PtV3B4 (Pmmm, orthorhombic) was studied in DFT (r2SCAN), where its lattice parameter a equals 2.976 angstrom, its b-axis length equals 3.109 angstrom, its c-axis length equals 8.138 angstrom, its ρ_calc equals 8.626 g/cm^3, its mean nearest-neighbour distance equals 1.992 angstrom and its shortest Pt–neighbor distance in the first coordination shell equals 2.281 angstrom.
Zn6Ti5Zr (Immm, orthorhombic) was studied in DFT (r2SCAN), where its elastic stiffness constant C11 equals 208 GPa, its elastic stiffness constant C12 equals 88.6 GPa, its elastic stiffness constant C13 equals 26.8 GPa, its elastic stiffness constant C22 equals 138 GPa, its elastic stiffness constant C23 equals 105 GPa and its elastic stiffness constant C33 equals 217 GPa.
Zn3MgSe4 (C2/m, monoclinic) was studied in hybrid DFT (HSE06), where its calculated band gap equals 1.03 eV.
Al incorporated on the Mg sublattice next to an O monovacancy (Al_Mg–V_O) in magnesium monoxide was studied in PBE0 (remark: at or just beyond a band edge in HSE06), where its (0/+1) level relative to the valence band maximum equals 7.03 eV and its (0/+1) level's depth below the conduction band minimum equals 0.25 eV.
ZnCdSr2O2S2 (P3m1, trigonal) was studied in DFT (r2SCAN), where its upper limit of the phonon spectrum equals 620 cm⁻¹, its highest LO phonon frequency at Γ equals 620 cm⁻¹, its centroid of the phonon DOS equals 215 cm⁻¹, its Debye temp. (from avg. phonon frequency) equals 413 K, its largest phonon band gap equals 50 cm⁻¹ and its zero-point energy equals 40.1 meV atom⁻¹.
Al5CuTi2 (Cmmm, orthorhombic) was studied in DFT (r2SCAN), where its ρ_calc equals 4.099 g/cm^3, its mean nearest-neighbour distance equals 2.697 angstrom, its lattice parameter a equals 7.673 angstrom, its b-axis length equals 7.927 angstrom, its c-axis length equals 3.918 angstrom and its average distance from the Cu site to its 12 nearest neighbors equals 2.755 angstrom.
Within r2SCAN+rVV10 with HSE06 band edges, Pm-3m TbZn(111) on I-42d SiO2(101) (remark: this method failed a lab check: a barrier's change between two metals on one substrate; 4f levels left out) is found to have an n-SBH of 2.41 eV and a p-SBH of 5.41 eV.
Within DFT (r2SCAN), Al3Pd2RhHf3 (P-62m, hexagonal) is found to have an electronic density of states N(EF) with SO coupling of 0.57 per eV per atom.
Within DFT (r2SCAN), Na incorporated on the Mo sublattice (Na_Mo) (site 1 of 2) in molybdenum mononitride (P6_3/mmc, hexagonal) (25% Na) is found to have a lattice parameter a of 2.872 angstrom, a c-axis length of 11.66 angstrom, an average bond length at the dopant site (6 nearest neighbors) of 2.430 angstrom and a volume change per atom of 4.310 %.
Within r2SCANh, SnSrSeO6 (P312, trigonal) is found to have a calculated band gap of 3.88 eV.
α-zinc(II) chloride was studied in r2SCAN+rVV10, where its principal EFG component Vzz at the Zn site equals -0.194 ×10²¹ V/m², its Zn quadrupolar asymmetry parameter ηQ equals 0.00, its Zn quadrupolar coupling magnitude equals 0.572 MHz, its highest NQR transition frequency for Zn equals 0.172 MHz, its principal EFG component Vzz at the Cl site equals -12.2 ×10²¹ V/m² and its Cl quadrupolar asymmetry parameter ηQ equals 0.80.
Within r2SCAN+rVV10, Rb3HCl2 (P-3m1, trigonal) is found to have an ab-plane hole mass of 5.6 m_e.
As measured, In2Sr2O5 (Ima2) has a volume of 15.46 Å³/atom (diffraction). Within DFT (r2SCAN), In2Sr2O5 (C2/m, monoclinic) is found to have a mean atomic volume of 14.8 Å³ per atom.
Hf3MnK2S8 (R3m, rhombohedral) was studied in r2SCAN+rVV10, where its energy above the convex hull equals 18 meV atom⁻¹, its cohesive energy (E_coh) equals 5.25 eV/atom, its ρ_calc equals 4.19 g/cm^3 and its spin-orbit-corrected formation energy per atom equals -1.682 eV/atom.
Within r2SCAN+rVV10, Sr8Sb4OF2 (I4/mmm, tetragonal) is found to have an elastic stiffness constant C11 of 89.9 GPa, an elastic stiffness constant C12 of 28.0 GPa, an elastic stiffness constant C13 of 21.2 GPa, an elastic stiffness constant C33 of 99.1 GPa, an elastic stiffness constant C44 of 23.5 GPa and an elastic stiffness constant C66 of 38.0 GPa.
Al3Cu2Sc (P6/mmm, hexagonal) was studied in PET-OMat-S (machine-learned potential), where its mean atomic volume equals 15.9 Å³ per atom.
Within r2SCAN+U, CuBO2 (I-42d, tetragonal) (temperature: 300, grain: 20) is found to have a κL along c at 300 K (r2SCAN+U, phonon BTE) of 8.92 W/m·K.
Within DFT (r2SCAN), RhNiLa (P-6m2, hexagonal) is found to have a nearest-neighbour Ni–Rh distance of 2.39 angstrom and a nearest-neighbour La–Ni distance of 3.14 angstrom.
Within r2SCAN+U+rVV10, chromous bromide (C2/m, monoclinic) (at 300 K) is found to have an a-axis lattice thermal conductivity of a single 100 nm grain of 1.5 W/m·K, a phonon thermal conductivity in the b direction inside one 100 nm grain of 6.8 W/m·K and a c-axis κph within one 100 nm crystallite of 0.52 W/m·K.
BiSnSc4Te2 (P2/m, monoclinic) was studied in r2SCAN+rVV10, where its elastic stiffness constant C44 equals 53.7 GPa, its elastic stiffness constant C55 equals 53.3 GPa, its elastic stiffness constant C66 equals 39.8 GPa, its elastic stiffness constant C15 equals -17.3 GPa, its elastic stiffness constant C25 equals 17.7 GPa and its elastic stiffness constant C35 equals 0.0 GPa.
In substituting for Al in YZn2Al2 (I4/mmm) (10% In) was studied in DFT (r2SCAN), where its electronic DOS in a window of about ±0.4 eV centered on the Fermi energy equals 0.256 states/eV per atom.
Ba3Sr3Sb2As4 (P-62m) was studied in r2SCAN+rVV10, where its barium 5p occupation number per atom equals 6.0, its centroid of the occupied Ba 5p PDOS (E_VBM = 0) equals -13.45 eV, its antimony 5s occupation number per atom equals 1.8, its centroid of the occupied Sb 5s PDOS (E_VBM = 0) equals -8.49 eV, its antimony 5p occupation number per atom equals 4.4 and its centroid of the occupied Sb 5p PDOS (E_VBM = 0) equals -1.58 eV.
P-type conduction in tricalcium dinitride (C2/m, monoclinic) was studied in HSE06+SOC, where its Seebeck coefficient α for a doping density of 1e+18/cm³ at 300 K equals 595 μV/K, its Seebeck coefficient α for a doping density of 1e+19/cm³ at 300 K equals 398 μV/K, its Seebeck coefficient α for a doping density of 1e+20/cm³ at 300 K equals 208 μV/K and its Seebeck coefficient α for a doping density of 1e+21/cm³ at 300 K equals 49 μV/K.
Within r2SCAN and r2SCAN+rVV10, Ga2SrTe4 (Cccm, orthorhombic) is found to have a high-frequency dielectric constant ε∞ of 8.13, an ionic contribution to the dielectric constant of 4.04, a refraction index of 2.85, a linear birefringence of 0.460, a sub-gap reflectivity R of 0.231 and a clamped-ion polarisability of 38.6 Å³ per formula unit.
Zn2Ru12P7 (P-6, hexagonal) was studied in DFT (r2SCAN), where its E_f equals -0.49 eV/atom.
A freestanding sheet of SnCu2Br6 (R-3, rhombohedral) (1 layer) was studied in HSE06+D3, where its cleavage energy Ecl equals 0.17 J/m².
Within r2SCAN+rVV10, Bi2GaTe (P4/mmm, tetragonal) is found to have a ρ_calc of 8.42 g/cm^3, an energy relative to the most stable decomposition products of 208 meV atom⁻¹, a cohesive energy (E_coh) of 2.66 eV/atom and a density of states at the Fermi energy of 0.59 per eV per atom.
Within DFT (r2SCAN), IrFe3Hf2 (P6_3/mmc, hexagonal) is found to have a Hf quadrupolar asymmetry parameter ηQ of 0.00, a principal EFG component Vzz at the Fe site of -2.86 ×10²¹ V/m² and a Fe quadrupolar asymmetry parameter ηQ of 0.48.
Within RPBE, La5Ge3 (P6_3/mcm, hexagonal) is found to have a net magnetization of 0.00 μ_B/atom.
Within DFT (r2SCAN), Ga2NiMg8 (C2/m, monoclinic) is found to have an elastic stiffness constant C46 of -3.0 GPa.
α-trilithium borate was studied in DFT (r2SCAN), where its incompressibility equals 80 GPa.
CoTaHf (Fmmm, orthorhombic) was studied in DFT (r2SCAN), where its elastic stiffness constant C11 equals 297 GPa, its elastic stiffness constant C12 equals 116 GPa, its elastic stiffness constant C13 equals 113 GPa, its elastic stiffness constant C22 equals 291 GPa, its elastic stiffness constant C23 equals 188 GPa and its elastic stiffness constant C33 equals 259 GPa.